In3TiGa5Sb9 in Cc, monoclinic, far configuration | LDA (remark: doubtful: the moment doesn't fit the electron count, so bands are partly filled on this k-mesh) | net spin moment of the cell: 1.748 μB | largest spin moment on one atom: 0.713 μB
Cd2HgZn3S6 in P3m1, trigonal, biaxially strained by +1% in the (10-10) plane | GGA-PBEsol | lowest optical phonon at the zone centre (negative if imaginary): 24.39 cm⁻¹
BaNiS2 in Cmcm, orthorhombic | r²SCAN | bulk over shear modulus: 1.96 | longitudinal sound speed: 4.28 km/s | transverse sound speed: 2.35 km/s | mean sound speed: 2.62 km/s | minimum lattice thermal conductivity: 0.60 W/(m K)
BaBiSe2F in P4/nmm, electrons | r2SCAN + SOC (remark: The undoped crystal's own electrons and holes change the coefficient by 10 μV/K or more up to 10¹⁹ per cm³ at 600 K and up to 10¹⁹ at 900 K, and the second set's often at heavier doping and lower temperature too. Those values hang on the gap, and on giving electrons and holes the same relaxation time. r2SCAN usually makes a gap too narrow. HSE06 gives these bands a gap of 0.54 eV) | highest power factor over relaxation time (with a coefficient of at least 100 microvolt per K, 900 K): 38 ×10¹⁰ W/(m K² s)
Mg2Hg4SSe5 in P3m1, trigonal, biaxially strained by -3% in the (0001) plane | ωB97X | computed smallest direct gap: 4.459 eV
layered LiCoO2 | LDA | bulk modulus: 173 GPa [expt.: bulk modulus 149 GPa (powder, high-pressure X-ray diffraction)]
cubic CaF2, oxygen at the fluorine position next to a calcium vacancy defect | r²SCAN (remark: O_F–v_Ca(-3) may not be converged; O_F–v_Ca can rearrange into a lower defect) | lowest energy found relative to the nearest pair (charge -3, 4.51 Å apart): -0.91 eV
zinc-blende GaSb in F-43m | r2SCAN+rVV10 | volume: 28.4 Å³ per atom
MgZr2Zn in Cm | r²SCAN | resistivity times mean free path along worst axis: 18.1 ×10⁻¹⁶ Ω m²
Hf2RhSi2 in P4/mbm | r²SCAN | mean Bader basin volume (Hf): 14.0 Å³ | mean Bader basin volume (Rh): 20.5 Å³ | mean Bader basin volume (Si): 16.1 Å³
AlAsSe3 in P2_1, monoclinic | r2SCAN+rVV10 | net magnetic moment: 0.00 μB per atom
Cs2WOCl5 in I4mm, tetragonal | GGA-PBEsol | bulk modulus: 12 GPa
NaMgBO3 in Pmmn, orthorhombic, NSP calculation | r²SCAN | volume: 10.7 Å³ per atom [expt.: NaMgBO3 (C2/c): volume 10.02 Å³/atom (295 K, diffraction)]
Rb2NaMnF6 in I4/mmm, tetragonal | r2SCAN+U | energy above hull: 0.0 meV/atom | density: 4.01 g/cm³
LaAu2O4 in C2/c, monoclinic | HSE | computed band gap: 1.87 eV
K5Ba3Bi4Zr4O24 in P-43m | r²SCAN | net magnetic moment: 0.00 μB per atom
Be2CdZn3Te6 in P3m1, trigonal | optPBE-vdW | volume: 28.6 Å³ per atom
Sr2PbO4 in Cmce, orthorhombic | LDA (remark: doubtful) | hole mass (harmonic mean over directions): 0.738 m_e
cubic perovskite BaZrO3, zirconium self-interstitial | r2SCAN with HSE06 band edges (remark: further charges may be stable) | transition level above valence band (+4/+3): 3.82 eV | transition level below conduction band (+4/+3): 0.87 eV
Sn4AsSe3 in I4/mmm | r2SCAN+rVV10 (remark: metallic, and in good metals electrons carry most of the heat) | bulk over shear modulus: 2.24 | longitudinal sound speed: 3.88 km/s | transverse sound speed: 2.05 km/s | mean sound speed: 2.30 km/s | Debye temperature: 231 K | minimum lattice thermal conductivity: 0.51 W/(m K)
HfSnO4 in Cmmm, electrons | r2SCAN + SOC | Seebeck coefficient at 300 K (doping 1e+18 per cm³): -364 μV/K | Seebeck coefficient at 300 K (doping 1e+19 per cm³): -178 μV/K | Seebeck coefficient at 300 K (doping 1e+20 per cm³): -52 μV/K
La2Mo2O7 in I4_1/a, tetragonal | HSE | electronic permittivity: 6.08 | refractive index: 2.47 | birefringence: 0.016 | reflectance below the gap: 0.179 | electronic polarisability: 22.5 Å³ per formula unit
In2SSe2 in Imm2, orthorhombic | GGA-PBEsol | formation energy: -0.50 eV per atom
Cu3Au2Zn2 in C2/m, monoclinic | r²SCAN | states at the Fermi level: 0.26 per eV per atom
MgScInSiO6 in R3, rhombohedral | BEEF-vdW (remark: doubtful) | hole mass (harmonic mean over directions): 3.052 m_e
orthorhombic AgGaS2, fluorine at the sulfur position, Wyckoff position 4a (0.1, 0.14, 0.61) | r2SCAN with HSE06 band edges | transition level above valence band (+1/-1): 1.87 eV | transition level below conduction band (+1/-1): 0.52 eV
Al–Zr–Ga–Ti–O glass (14.3 at.% Al, 14.3 at.% Zr, 6.2 at.% Ga, 1.8 at.% Ti and 63.2 at.% O) | r2SCAN+rVV10 (remark: a learned potential made the glass) | density: 4.55 g/cm³
MgZn2F6 in P4_2/mnm, tetragonal | r²SCAN | mean on site force constant (Mg): 190 N/m | mean on site force constant (Zn): 179 N/m | mean on site force constant (F): 117 N/m
Y4TiSb5 in R-3m | r2SCAN+rVV10 | computed band gap: 0.00 eV
CrPt2Cu in P4/mmm | r2SCAN + SOC | spin magnetisation: 0.69 T
Ge2TeSe in Pm, monoclinic, electrons in the conduction band | r2SCAN + SOC (remark: The undoped crystal's own electrons and holes change the coefficient by 10 μV/K or more up to 10¹⁸ per cm³ at 300 K, up to 10¹⁹ at 600 K and up to 10²⁰ at 900 K, and the second set's often at heavier doping and lower temperature too. Those values, of which some even have their sign reversed, hang on the gap, and on giving electrons and holes the same relaxation time. r2SCAN usually makes a gap too narrow. HSE06 gives these bands a gap of 0.11 eV) | Seebeck coefficient at 600 K (doping 1e+18 per cm³): 26 μV/K | Seebeck coefficient at 600 K (doping 1e+19 per cm³): -94 μV/K | Seebeck coefficient at 600 K (doping 1e+20 per cm³): -140 μV/K | Seebeck coefficient at 600 K (doping 1e+21 per cm³): -71 μV/K
Zr5Ge4 in P63/mcm, Ti substituting for Zr (7-fold site), 1 in 20 | HSE | density of states within about 0.4 eV of the Fermi level: 0.398 states/eV per atom